1. B2CeEu2N4 (Immm, no. 71): r2SCAN meta-GGA volume 13.1 Å³ per atom
2. SrPd2P (Pnma): r2SCAN meta-GGA volume 18.8 Å³ per atom
3. InTe (Pm-3m), at 1.5 GPa: r2SCAN meta-GGA volume 27.9 Å³ per atom [experiment: InTe (Fm-3m) at ambient pressure: volume 29.22 Å³/atom (diffraction)]
4. Pt4Si3Sr2Zn (P-4m2, no. 115): r2SCAN meta-GGA volume 18.6 Å³ per atom
5. AuO4Te (P21/c, no. 14): r2SCAN meta-GGA volume 12.1 Å³ per atom
6. AgCa2Sr (P4mm, no. 99): PET-OMat-S (machine-learned potential) volume 36.4 Å³ per atom
7. Fe2NaS4Tl (C2, no. 5): PET-OMat-S (machine-learned potential) volume 22.1 Å³ per atom
8. Au3BaSr (Cmcm, no. 63): r2SCAN meta-GGA volume 29.0 Å³ per atom
9. As6PtRu (C2/m, no. 12): r2SCAN meta-GGA volume 19.5 Å³ per atom
10. PtCu3 (R-3m): EAM (force field) volume 12.3 Å³ per atom
11. BCGePTi4 (P-6m2, no. 187), 2 + 2 superlattice: DFT (PBEsol) volume 13.1 Å³ per atom
12. Sc2Si (R-3, no. 148): r2SCAN meta-GGA volume 20.3 Å³ per atom
13. Te6TiZr2 (C2/m, no. 12): r2SCAN+rVV10 volume 29.7 Å³ per atom
14. MgPb4S5 (R-3m, no. 166): DFT (PBEsol) volume 24.1 Å³ per atom
15. GeMn2Pt (P4/mmm, no. 123): r2SCAN meta-GGA volume 14.8 Å³ per atom
16. GeMgO3 (P21/m, no. 11): HSE06+D3 volume 12.1 Å³ per atom [experiment: GeMgO3 (C2/c): volume 10.88 Å³/atom (293 K, diffraction)]
17. CdHgOSe (Pca21, no. 29): DFT (PBEsol) volume 21.1 Å³ per atom
18. TiAl2 (I41/amd): r2SCAN meta-GGA volume 15.7 Å³ per atom [experiment: TiAl2 (Cmmm): volume 16.09 Å³/atom (diffraction)]
19. Zr2Co6B (Fm-3m): r2SCAN meta-GGA volume 11.8 Å³ per atom
20. AuGa3Sr2 (P-6m2, no. 187): DFT-LDA volume 23.9 Å³ per atom
21. InAsS3 (Cmc21): r2SCAN+D3(BJ) volume 21.7 Å³ per atom
22. Hg5Se4Te (P3m1, no. 156), -1.5% uniaxial strain along [0001]: DFT (PBEsol) volume 30.0 Å³ per atom
23. Al2Y2Zn (C2/m, no. 12): r2SCAN meta-GGA volume 22.3 Å³ per atom
24. Cl6KYZn (P312, no. 149): r2SCAN meta-GGA volume 28.9 Å³ per atom
25. NO4Zr (P-1, no. 2): r2SCAN+rVV10 volume 12.6 Å³ per atom
26. Hf2NbS3Te3 (P3m1): rev-vdW-DF2 volume 24.5 Å³ per atom
27. LiNbO2 (P63/mmc, no. 194), -1% uniaxial strain along [11-20]: DFT (PBEsol) volume 9.4 Å³ per atom [experiment: unstrained LiNbO2 (P63/mmc): volume 9.66 Å³/atom (diffraction)]
28. Ti3InN (Pm-3m), +1% biaxial strain in the (001) plane: DFT (PBEsol) volume 14.4 Å³ per atom
29. SnS2 (Fd-3m): HSE06 hybrid DFT volume 23.5 Å³ per atom
30. Cl2IU (Cmcm, no. 63): r2SCAN+rVV10 volume 28.0 Å³ per atom
31. GeOs3 (P63/mmc, no. 194): r2SCAN meta-GGA volume 14.2 Å³ per atom
32. Ga4Sr5 (C2/m, no. 12): r2SCAN meta-GGA volume 32.7 Å³ per atom